{"formula": "NaAcCl4", "sg": "I41/a", "xc": "DFT-PBE", "theoretical density [g/cm^3]": 3.68, "signed distance to the hull of all other phases (positive above) [meV atom⁻¹]": 14, "E_coh [eV per atom]": 4.04}
{"formula": "MoW2", "sg": "Immm, no. 71", "xc": "MS2", "density of states N(E) averaged over approximately EF ± 0.2 eV [states/eV per atom]": 0.729, "mean magnitude of the group velocity on the Fermi surface [10⁵ m/s]": 6.741}
{"formula": "hexagonal magnesium diboride", "case": "at 20 GPa", "xc": "DFT-PBE", "theoretical E_gap [eV]": 0.00, "measured": "MgB2 (P6/mmm) at ambient pressure: band gap 0 eV (a metal, no gap)"}
{"formula": "gallium(II) sulfide", "case": "two-dimensional structure, bilayer, one layer rotated by 180°, S at the hollow site", "xc": "optB88-vdW", "interlayer binding energy Eb of the two sheets [J m⁻²]": 0.378}
{"formula": "HfSiC2", "sg": "R3m, no. 160", "xc": "GW (G₀W₀@PBE)", "theoretical E_gap [eV]": 1.72}
{"formula": "Cs4UO5", "sg": "I4", "xc": "r2SCAN+rVV10", "magnetic moment [Bohr magnetons per atom]": 0.00}
{"formula": "cobalt hexafluorosilicate", "sg": "R-3, no. 148", "case": "double counting: following, kelvin: 1200", "xc": "PBEsol+DMFT at 1200 K", "smaller of the magnetic-ion shares of the valence and conduction band edge states in DMFT, taken as 0 when no gap exists or a wide band sets it [%]": 85}
{"formula": "EuBi2O4Cl", "sg": "P4/mmm, no. 123", "xc": "r2SCAN+rVV10", "highest magnetic moment on any atom [Bohr magnetons]": 5.99, "volume magnetization μ0M [T]": 0.00, "magnetic energy difference ΔE = E_other − EFM (lowest-energy other order) [meV per magnetic atom]": -3}
{"formula": "fluorite-type platinum dialuminide", "sg": "Fm-3m, no. 225", "case": "+4.5% (110) biaxial strain, out-of-plane dimension fixed", "xc": "PET-OMAD-S (machine-learned potential)", "lowest Γ-point phonon frequency excluding acoustic modes (imaginary reported as negative) [cm-1]": 186.1}
{"formula": "Ni5O2(OH)6", "sg": "Im-3m", "xc": "DFT (r2SCAN)", "highest magnetic moment on any atom [Bohr magnetons]": 1.58, "volume magnetization μ0M [T]": 0.00, "magnetic energy difference ΔE = E_other − EFM (lowest-energy other order) [meV per magnetic atom]": -121}
{"formula": "CaBe(OH)4", "sg": "Cc", "xc": "r2SCAN+rVV10", "signed distance to the hull of all other phases (positive above) [meV atom⁻¹]": 42}
{"formula": "antifluorite sodium selenide", "case": "at 1 GPa", "xc": "TASK", "reciprocal of the direction-averaged inverse hole effective mass [m₀]": 1.234}
{"formula": "ordered SrZr0.25Hf0.75O3", "sg": "Pmmm, no. 47", "case": "at 2 GPa", "xc": "DFT (r2SCAN)", "theoretical smallest direct gap [eV]": 4.277}
{"formula": "MgAl2O(BO3)2", "sg": "P-31c", "xc": "hybrid DFT (HSE06)", "atomic volume [Å³/atom]": 11.6}
{"formula": "LiAlTiO4", "sg": "Imma", "xc": "G₀W₀@r2SCAN", "lowest direct QP gap from one-shot GW starting from r2SCAN [eV]": 5.24, "energy difference between the lowest direct and fundamental quasiparticle gaps (G₀W₀, r²SCAN starting point) [eV]": 0.00}
{"formula": "gold", "case": "at 4 GPa", "xc": "PBE+D3", "atomic volume [Å³/atom]": 16.8, "measured": "Au (Fm-3m) at ambient pressure: volume 16.88 Å³/atom (293 K, diffraction)"}
{"formula": "T′-neodymium cuprate", "xc": "DFT-PBE", "G [GPa]": 58, "Young's modulus [GPa]": 153}
{"formula": "LiLuC", "sg": "P4/nmm", "xc": "DFT (r2SCAN)", "ΔEf [eV per atom]": -0.14}
{"formula": "cerium tetraboride", "sg": "P4/mbm, no. 127", "xc": "DFT-PBE", "G [GPa]": 168.6, "Young's modulus [GPa]": 386}
{"formula": "Fe2PtGa", "sg": "F-43m", "xc": "DFT (r2SCAN)", "theoretical density [g/cm^3]": 11.79, "signed distance to the hull of all other phases (positive above) [meV atom⁻¹]": 44, "E_coh [eV per atom]": 4.78, "Fermi-level density of states [per eV per atom]": 0.46}
{"formula": "Ra2AcTaO6", "sg": "C2/m, no. 12", "xc": "DFT (r2SCAN)", "ΔEf [eV per atom]": -3.27}
{"formula": "CsCd3ScS5", "sg": "R3m, no. 160", "xc": "HISS", "theoretical electronic band gap at the HISS level [eV]": 3.13, "theoretical HISS minimum direct gap minus fundamental gap [eV]": 0.00}
{"formula": "Zr2RhIn8", "sg": "P4/mmm", "xc": "DFT (r2SCAN)", "G [GPa]": 31.7, "Young's modulus [GPa]": 85}
{"formula": "Li5Ir2AlSi2", "sg": "R-3m, no. 166", "xc": "DFT (r2SCAN)", "theoretical density [g/cm^3]": 5.85, "signed distance to the hull of all other phases (positive above) [meV atom⁻¹]": 100, "Fermi-level density of states [per eV per atom]": 0.29}
{"formula": "Ru3Pt", "sg": "P-6m2, no. 187", "xc": "DFT (LDA)", "lowest Γ-point phonon frequency excluding acoustic modes (imaginary reported as negative) [cm-1]": 83.08}
{"formula": "Nb2CS MAX phase", "sg": "P63/mmc", "xc": "DFT (LDA)", "remark": "doubtful: it includes the strain energy of another functional's geometry", "ΔEf [eV per atom]": -0.99}
{"formula": "ZnSiAsP", "sg": "I212121, no. 24", "xc": "r2SCAN+rVV10", "atomic volume [Å³/atom]": 20.0}
{"formula": "AlSb3O3F6", "sg": "R-3", "xc": "DFT (r2SCAN)", "theoretical density [g/cm^3]": 4.77, "signed distance to the hull of all other phases (positive above) [meV atom⁻¹]": 75, "E_coh [eV per atom]": 4.36}
{"formula": "TiCrAs", "sg": "I4/mmm", "case": "double counting: fixed, kelvin: 600", "xc": "PBEsol+DMFT at 600 K with a fixed double counting, paramagnetic", "DMFT spectral gap in the paramagnetic state [eV]": 0.0, "ratio of the DMFT effective mass to the band mass": 2.3, "Sommerfeld parameter γ per f.u. in dynamical mean-field theory (DMFT) [mJ/(mol K²)]": 26.9, "largest long-lived local moment along one axis in paramagnetic DMFT [Bohr magnetons]": 1.4, "highest DMFT-calculated instantaneous local moment along the quantization axis [Bohr magnetons]": 2.43}
{"formula": "BaPt(110) surface", "sg": "Pm-3m, no. 221", "xc": "r2SCAN+rVV10", "surface energy γ [J m⁻²]": 0.74}
{"formula": "AgSn2SbSe4", "sg": "Cmmm, no. 65", "xc": "HSEsol", "atomic volume [Å³/atom]": 24.6}
{"formula": "TlCrCl3", "sg": "C2/c, no. 15", "xc": "DFT (r2SCAN)", "theoretical minimum vertical gap between the valence and conduction bands [eV]": 1.22}